Calculated properties

Task: estimate the r2SCAN meta-GGA result for La2Ir2Sn (Immm).
Answer: C_abs/V of a small sphere in water (400–700 nm) 13 μm²/μm³ and C_abs/V of a small sphere in water (700–1350 nm) 5.4 μm²/μm³

Task: estimate the HSE06 hybrid DFT result for CrMo2Se4S2 (Pc).
Answer: theoretical band gap 0.00 eV

Task: estimate the PET-OMat-S (machine-learned potential) result for BaCN2 (R-3m, rhombohedral) (under biaxial strain of +1% in the (0001) plane, other dimensions fixed).
Answer: strain-induced change in total energy 1.157 meV/atom and average in-plane normal stress (+ tensile, − compressive) 0.869 GPa

In experiments on CsBeF3 (Pnma), the volume is 18.54 Å³/atom (diffraction).
Q: What does r2SCAN meta-GGA give for CsBeF3 (Pnma, orthorhombic)?
A: The volume per atom is 18.3 Å^3/atom.

Task: estimate the HSE06+SOC result for α-SnO (P4/nmm).
Answer: me* (lightest direction) 0.25 m_0, conduction-band effective mass along the heaviest axis 0.41 m_0, density of states effective mass for electrons 0.48 m_0, Nc at 300 K 8.5e+18 cm⁻³, hole effective mass 1.3 m_0 and mh* in the lightest direction 0.73 m_0

Task: estimate the r2SCAN meta-GGA result for Ta2Co3NiSi4 (C222, orthorhombic) (in the Hf2Co3NiSi4 lattice).
Answer: electronic density of states near the Fermi level (within about 0.2 eV) 0.703 states/eV per atom, modulus of rigidity (Hill average) 86.44 GPa, VRH-averaged elastic modulus E 224.3 GPa, νH 0.297, isotropic aggregate VP 5.778 km s⁻¹ and vt (polycrystal) 3.103 km s⁻¹

Q: What does r2SCAN meta-GGA give for Mg2Hf3Ag2 (Cmmm)?
A: The real part ε1 of the complex permittivity for 633 nm light is -11 and the optical dielectric constant (imaginary part, 633 nm) is 31.

Q: What does r2SCAN meta-GGA give for Na2ScReO6 (R-3, rhombohedral)?
A: The density of states effective mass for electrons is 2.7 m_0, the Nc at 300 K is 1.1e+20 cm⁻³, the ΔE to next CB is 0.00 eV, the hole effective mass is 4.5 m_0, the valence-band density-of-states effective mass is 18 m_0 and the 300 K effective density of valence-band states NV is 2e+21 cm⁻³.

Q: What does r2SCAN meta-GGA give for Mg3Au (P-3c1, trigonal)?
A: The NN Mg–Au separation is 2.72 Å.

Q: What does HSE06 hybrid DFT give for an oxygen self-interstitial (O_i) in O-Si-N glass (36.4 at.% Si and 18.2 at.% N, balance O) (arithmetic mean over sites) (remark: this method missed its lab check in oxides; a learned potential made the glass; HSE06 spreads holes too much in silica; only 3 of 6 sites gave a value)?
A: The ε_vert(+1→0) − E_VBM is 2.96 eV and the Ec − E_vert(+1→0) is 2.49 eV.

Q: What does DFT-LDA give for MoNiAl (P-6m2, hexagonal)?
A: The electronic density of states near the Fermi level (within about 0.2 eV) is 1.384 states/eV per atom, the Fermi-surface average of vF is 2.306 10⁵ m/s and the highest spin moment of any atom is 0.000 μ_B.

Task: estimate the r2SCAN meta-GGA result for the (110) surface of Cu2Al (I4/mmm).
Answer: work function 4.77 eV